First-principles data

B2Al3P2As3 (R3m) was studied in LDA, where its volume equals 17.9 Å³ per atom.
ScNi6Cu6 (Immm) was studied in r2SCAN, where its plasma frequency equals 4.07 eV, its rms Fermi velocity equals 3.60 ×10⁵ m/s, its resistivity times mean free path equals 11.2 ×10⁻¹⁶ Ω m², its lowest plasma frequency equals 3.45 eV, its highest plasma frequency equals 4.48 eV and its resistivity times mean free path along best axis equals 9.15 ×10⁻¹⁶ Ω m².
Within r2SCAN, Sc6AsTe3S2 (C2/m) is found to have a reflectance (450 nm) of 26 %, a reflectance (550 nm) of 33 %, a reflectance (633 nm) of 41 % and a reflectance (650 nm) of 42 %.
Within r2SCAN, Sn3In3La10 (P-62m) is found to have a resistivity times mean free path along worst axis of 84.8 ×10⁻¹⁶ Ω m² and a spin polarisation of current of 1 %.
Within r2SCAN, CaZrRuO6 (P-31c) is found to have a volume of 13.2 Å³ per atom.
Within r2SCAN, the (12-31) facet of RhZnLa3S7 (P6_3) (remark: may be polar) is found to have a surface energy of 0.78 J/m².
the ferroelectric orthorhombic HfO2 (100)/bcc Mo (100) interface was studied in r2SCAN+rVV10 (remark: an idealized interface; this method failed its lab check), where its inverse interface capacitance with relaxed ions equals -0.1 m²/F and its added equivalent oxide thickness with relaxed ions equals 0.0 Å.
Within r2SCAN, VKSe2 (R-3m) is found to have a quadrupole coupling size (V) of 9.09 MHz, a highest NQR line (V) of 1.95 MHz, a field gradient Vzz (Se) of -0.97 ×10²¹ V/m² and a field gradient's asymmetry (Se) of 0.00.
TaCuO3 (R-3c) was studied in HSE06, where its lowest optical phonon at the zone centre (negative if imaginary) equals 48.28 cm⁻¹.
OsW2Te4 (P1) was studied in perturbation theory (r2SCAN), where its electronic permittivity, as AMSET was given it equals 17.4.
Within r2SCAN, HgBa2F8 (Immm) is found to have a plasma frequency of 0.86 eV, a rms Fermi velocity of 0.75 ×10⁵ m/s, a resistivity times mean free path of 75.3 ×10⁻¹⁶ Ω m², a lowest plasma frequency of 0.12 eV, a highest plasma frequency of 1.47 eV and a resistivity times mean free path along best axis of 29.7 ×10⁻¹⁶ Ω m².
Electrons as charge carriers in Sr3SeS2 (P-3m1) was studied in r2SCAN+SOC, where its Seebeck coefficient at 300 K (doping 1e+18 per cm³) equals -495 μV/K, its Seebeck coefficient at 300 K (doping 1e+19 per cm³) equals -300 μV/K, its Seebeck coefficient at 300 K (doping 1e+20 per cm³) equals -124 μV/K and its Seebeck coefficient at 300 K (doping 1e+21 per cm³) equals -32 μV/K.
Within HSE06, YMn2Sn2 (I4/mmm) (remark: not the ground state) is found to have a volume of 23.1 Å³ per atom.
Within r2SCAN, the (02-21) surface of Sr3EuRhO6 (R-3c) (ending in O over SrEuO (out of SrEuO2) and O) is found to have a work function of 2.92 eV.
Within vdW-DF-cx, C16 Al2Cu is found to have a bulk modulus of 105 GPa. As measured, it has a bulk modulus of 113.4 GPa (4.2 K, ultrasonic pulse-echo).
Within r2SCAN, GaRuFeMn (Cm) is found to have an electrons per atom (filled shells, Mn 3d) of 5.6, a band centre from the Fermi level (filled shells, Mn 3d) of -2.68 eV, an electrons per atom (filled shells, Fe 3d) of 6.7, a band centre from the Fermi level (filled shells, Fe 3d) of -2.76 eV, an electrons per atom (filled shells, Ru 4d) of 7.5 and a band centre from the Fermi level (filled shells, Ru 4d) of -2.50 eV.